DFT results

| formula | space group | case | method | remark | result | expt. |
|---|---|---|---|---|---|---|
| monoclinic ordered PbZr₀.₇₅Ti₀.₂₅O₃ | Cm | oxygen monovacancy (V(O)), site 2a at 0.2 0 0.1, in the growth that favours it most | r2SCAN with HSE06 band edges | further charges may be stable; The perfect crystal gains by a distortion that a defect or a carrier set off in another calculation, so it is probably unstable at 0 K, and these numbers are for the undistorted form | formation energy with the Fermi level at midgap 0.68 eV | - |
| monoclinic SeOF₂ | P2₁ | - | r2SCAN+rVV10 | - | cell volume per atom 13.5 Å³/atom | SeOF2 (Pca21): volume 16.44 Å³/atom (diffraction) |
| orthorhombic CaMg₂CrN₄ | Pmn2₁ | hole carriers | HSE06 with spin–orbit coupling | - | S at carrier concentration 1e+18 cm⁻³ and T = 900 K 826 μV K⁻¹; S at carrier concentration 1e+19 cm⁻³ and T = 900 K 628 μV K⁻¹; S at carrier concentration 1e+20 cm⁻³ and T = 900 K 430 μV K⁻¹; S at carrier concentration 1e+21 cm⁻³ and T = 900 K 234 μV K⁻¹ | - |
| rhombohedral BaHf₄S₈ | R-3m | nitrogen at the sulfur position (N(S)) (site 2 of 2), 1 in 16 | r2SCAN | doubtful | substitution energy E_sub 0.08 eV | - |
| VNi12Cu3 | P4/mmm | - | r2SCAN | - | average Bader charge of V 1.17 e; average Bader charge of Ni -0.11 e; average Bader charge of Cu 0.04 e | - |
| CrBrCl2 | C2/m | - | r2SCAN+U+rVV10 | - | m*_h (5° off [10−1]) 2.7 m₀; hole mass along the b-axis 3.1 m₀; m*_h (4° off [101]) 3.6 m₀ | - |
| rhombohedral Ta₈Os₃Ir₅Be₃Al₃Sn₅(10-11) | R3m | - | r2SCAN | may be polar | surface energy 2.03 J m-2 | - |
| Hf0.259Ti0.741Se2 | P-3m1 | random alloy | r2SCAN+rVV10 | - | mixing energy per atom (ΔE_mix) 10.3 meV/atom; mixing enthalpy interaction parameter 0.161 eV per shared site; mass density 5.79 g/cm3; deviation from Vegard's law, (V − V_Vegard)/V_Vegard 0.3 % | - |